We ran r2SCAN on a (113)-oriented surface of orthorhombic SrGa₂Te₂Se₂ (Cccm, #66) and found that its surface energy is 0.3 J/m².
Experimentally, TiO2 (Pbca) has a volume of 10.72 Å³/atom (diffraction). When brookite TiO₂ is calculated with HSE06, the volume is 11 Å³ per atom.
We ran r2SCAN on BaY4Zn5 (P4/mmm) and found that its shear modulus is 30.5 GPa, its Young's modulus is 76.9 GPa, its Poisson ratio is 0.26, its density is 5.59 g/cm³, its hydrostatic bulk modulus is 53.5 GPa and its universal anisotropy index is 0.37.
When β-K2SO4-type Cs₂ZnCl₄ is calculated with r²SCAN+rVV10, the mean electron mass is 0.44 electron masses.
We ran r2SCAN on tetragonal FeNi₉Sn₂ (P4/mmm, #123) and found that its mean Bader basin volume (Fe) is 10.2 Å³, its mean Bader basin volume (Ni) is 11.6 Å³ and its mean Bader basin volume (Sn) is 14.8 Å³.
When orthorhombic VAu₅ (Cmmm, #65) is calculated with r2SCAN, the shear modulus is 33.0 GPa, the Young's modulus is 92.1 GPa, the Poisson ratio is 0.40, the density is 16.6 g/cm³, the hydrostatic bulk modulus is 147 GPa and the universal anisotropy index is 1.1.
We ran PBEsol on LaFe2Ga (P63/mmc) (on the lattice of LaFe2Si) and found that its elastic constant C13 is 54.78 GPa, its elastic constant C33 is 153.0 GPa, its elastic constant C44 is 18.29 GPa, its largest spin moment on one atom is 0.977 μB, its Poisson's ratio (Hill average) is 0.343 and its longitudinal speed of sound in a polycrystal is 4.912 km/s.
We ran PBEsol on monoclinic Ba₃SrAg₄Te₆ (Cm, #8) and found that its lowest optical phonon at the zone centre (negative if imaginary) is 30.83 cm⁻¹.
As measured, LiI (Fm-3m) has an electronic permittivity of 3.8 (tabulated). We ran revPBE on rock-salt LiI and found that its electronic permittivity is 3.93.
When monoclinic Hf₂O(AsO₄)₂ (C2/m, #12) is calculated with r²SCAN + spin-orbit coupling, the valence spin splitting is 0.00 meV, the valence spin splitting coefficient α is 0.00 eV Å, the conduction spin splitting is 0.00 meV and the conduction spin splitting coefficient α is 0.00 eV Å.
When Na4GaCl5 (C2/m) is calculated with PBEsol, the volume is 23 Å³ per atom.
When monoclinic CaV₂(HPO₄)(PO₄)₂ (P2₁/c, #14) is calculated with r²SCAN+U, the energy above hull is 2 meV/atom and the density is 3.43 g/cm³.